Tb3Cu3Sb4 (No. 220), C incorporated on the Sb sublattice (C_Sb) by r2SCAN with HSE06 band edges (remark: 4f levels left out) => transition level above valence band (0/-1) 0.35 eV, transition level below conduction band (0/-1) 0.23 eV
AgCuPO4 (No. 82) by DFT (r2SCAN) => elastic constant (C16) -0.6 GPa
ScVO4 (No. 13) by DFT (r2SCAN) (remark: without LO-TO splitting) => highest zone-center phonon 864 cm-1 [measured: ScVO4 (I41/a): highest zone-centre phonon 826.1 cm⁻¹ (powder, Raman)]
Na2LuMoO4(PO4) (No. 73), Mo-on-Lu antisite defect (Mo_Lu) by r2SCAN with HSE06 band edges => transition level above valence band (+3/+2) 1.57 eV, transition level below conduction band (+3/+2) 4.15 eV, transition level above valence band (+2/+1) 2.40 eV, transition level below conduction band (+2/+1) 3.32 eV, transition level above valence band (+1/0) 3.70 eV, transition level below conduction band (+1/0) 2.01 eV
KEuGeS4 (No. 4) by r2SCAN+rVV10 => mean interband ε2 from 800 to 2500 nm 3.1
CeTiO3Br (No. 12) by r2SCAN+U shifted to the HSE06 gap => refractive index at 589 nm (at 51° from c) 2.04, refractive index at 589 nm (along b) 2.05, refractive index at 589 nm (at 35° from a) 2.13
B2O3 (01-11)/ZrCoBi (110) interface by r2SCAN+rVV10 => work of separation 0.47 J/m², shortest distance across 2.00 Å, interface dipole 0.44 eV
Zr2Al3 (No. 43) by DFT (r2SCAN) => plasma energy 3.2 eV, root mean square Fermi speed 0.38 ×10⁶ m/s, states of both spins at Fermi level 0.49 per eV per atom, electron phonon coupling lambda 0.32, transport electron phonon coupling 0.33, phonon energy below which half of the transport coupling lies 19 meV
MgHgO2 (No. 15), vacant Hg site (Va_Hg) by r2SCAN with HSE06 band edges (remark: The perfect crystal gains by a distortion that a defect or a carrier set off in another calculation, so it is probably unstable at 0 K, and these numbers are for the undistorted form) => zero phonon line (electron capture at charge -1) 1.70 eV, relaxation energy (electron capture at charge -1) 0.91 eV, mean phonon energy (electron capture at charge -1) 43 meV, lower bound on the Huang Rhys factor (electron capture at charge -1) 21.3, classical barrier to nonradiative capture (electron capture at charge -1) 0.17 eV, emission peak if radiative (electron capture at charge -1) 0.79 eV
ScAuCuGa (No. 216) by DFT (PBEsol) => volume 15.8 Å³/atom
Ag2CdGeS4 (No. 31), migration of the Ag interstitial, ion charge: 1, path: the easiest by r2SCAN on a learned potential's paths => migration barrier 0.24 eV
hexagonal Gd2O3(01-11), terminated by O over Gd, from the bulk band edges by DFT (r2SCAN) => surface electron affinity 1.22 eV [measured: Gd2O3 (Ia-3): surface electron affinity 2.5 eV]
ZrAu6Zn (No. 12) by DFT (r2SCAN) (remark: metallic, and in good metals electrons carry most of the heat) => bulk over shear modulus 5.31, longitudinal sound speed 3.42 km/s, transverse sound speed 1.33 km/s, mean sound speed 1.50 km/s, Debye temperature 172 K, minimum lattice thermal conductivity 0.50 W/(m K)
Sc2CrPd9 (P4/mmm) by PBEsol+SOC => density of states within about 0.4 eV of the Fermi level 0.850 states/eV per atom, largest spin moment on one atom 2.671 μB, largest orbital moment on one atom, in size 0.028 μB
CaAc2NpO6 (No. 14) by r2SCAN+U => other spins edge below the valence band top 1.71 eV, other spins edge above the conduction band bottom 0.21 eV
NiTiF6 (No. 148) by r2SCAN+U and HSE06 => strongest infrared line 543 cm-1, strongest infrared line's intensity 1901 km/mol, total infrared intensity 3770 km/mol, highest polar longitudinal frequency 730 cm-1
KNaMg2H2F4(100) (No. 71), alternative termination by DFT (r2SCAN) => surface energy 1.01 J/m2
C21H14ClFO2 (No. 2) by r2SCAN+rVV10 => distance to the next valence band 0.02 eV
Ba2Ag2NiO2Se2 (No. 139), migration of the Ag interstitial, ion charge: 1, path: the easiest by r2SCAN on a learned potential's paths => migration barrier 0.02 eV
Ag3AsS4 (No. 218), mobile electrons by HSE06 + SOC => Seebeck coefficient at 900 K (doping 1e+18 per cm³) -462 μV/K, Seebeck coefficient at 900 K (doping 1e+19 per cm³) -270 μV/K, Seebeck coefficient at 900 K (doping 1e+20 per cm³) -126 μV/K
Pd (110)/Rb2ZnCl4 (010) interface by r2SCAN+rVV10 (remark: this method failed a lab check: work of separation) => work of separation 0.72 J/m²
P-43m Cu3VSe4(100) on P4/nmm NdOCl(001) by r2SCAN+rVV10 => shortest distance across 2.35 Å
La2ZnSn (No. 225) by DFT (r2SCAN) => colour CIELAB (L*) 79, colour CIELAB (a*) -3, colour CIELAB (b*) -3, colour CIELAB (C*) 4
SrLaAsTe (No. 160) by r2SCAN+rVV10 => rms displacement along one axis at 298 K (Sr) 0.098 Å, rms displacement along one axis at 298 K (La) 0.088 Å, rms displacement along one axis at 298 K (As) 0.091 Å, rms displacement along one axis at 298 K (Te) 0.095 Å